ordered Cd0.2Hg0.8S (I-4) | Stillinger-Weber (force field) | elastic constant C44 32.54 GPa | VRH Poisson's ratio 0.321 | longitudinal wave speed c_L in a polycrystal 3.808 km s⁻¹ | shear sound speed (polycrystalline) 1.955 km s⁻¹ | θ_D from elastic constants 222.7 K
HfZrRu2Sb2 (P-4m2) | MACE-MPA-0 (machine-learned potential) | elastic constant C44 4.83 GPa | VRH Poisson's ratio 0.436 | longitudinal wave speed c_L in a polycrystal 4.299 km s⁻¹ | shear sound speed (polycrystalline) 1.452 km s⁻¹ | θ_D from elastic constants 178.0 K
NiMn4Ta5 (P4/mmm) | PET-OMat-S (machine-learned potential) | elastic constant C44 70.64 GPa | VRH Poisson's ratio 0.335 | longitudinal wave speed c_L in a polycrystal 4.965 km s⁻¹ | shear sound speed (polycrystalline) 2.474 km s⁻¹ | θ_D from elastic constants 339.8 K
KMgBiCl6 (P312) | PET-MAD-S 1.6 (machine-learned potential) | elastic constant C44 7.89 GPa | VRH Poisson's ratio 0.315 | longitudinal wave speed c_L in a polycrystal 2.973 km s⁻¹ | shear sound speed (polycrystalline) 1.545 km s⁻¹ | θ_D from elastic constants 165.1 K
Al4BAs4Sb (R3m) | SevenNet-0 (machine-learned potential) | elastic constant C44 23.39 GPa | VRH Poisson's ratio 0.315 | Vickers hardness predicted by an empirical model 4.208 GPa | longitudinal wave speed c_L in a polycrystal 5.100 km s⁻¹ | shear sound speed (polycrystalline) 2.649 km s⁻¹ | θ_D from elastic constants 312.2 K
BeCd2SSe2 (P3m1) | MACE-MPA-0 (machine-learned potential) | elastic constant C44 10.53 GPa | VRH Poisson's ratio 0.358 | longitudinal wave speed c_L in a polycrystal 3.883 km s⁻¹ | shear sound speed (polycrystalline) 1.824 km s⁻¹ | θ_D from elastic constants 211.1 K
wurtzite CdSe (P63mc) | PET-OMAD-S (machine-learned potential) | elastic constant C44 12.45 GPa | VRH Poisson's ratio 0.373 | longitudinal wave speed c_L in a polycrystal 3.528 km s⁻¹ | shear sound speed (polycrystalline) 1.587 km s⁻¹ | θ_D from elastic constants 175.1 K [observed: C44 13.2 GPa (at room temperature, on a single crystal), Poisson's ratio 0.37, longitudinal speed of sound 3.86 km/s (single crystal, 300 K, piezoelectrically active mode), transverse speed of sound 1.622 km/s (polycrystal, 295 K, ultrasonic pulse-echo), Debye temperature 181 K]
Ga2In5As7 (R3m) | SG4 | elastic constant C44 24.12 GPa | VRH Poisson's ratio 0.299 | Vickers hardness predicted by an empirical model 4.125 GPa | longitudinal wave speed c_L in a polycrystal 4.152 km s⁻¹ | shear sound speed (polycrystalline) 2.223 km s⁻¹ | θ_D from elastic constants 247.7 K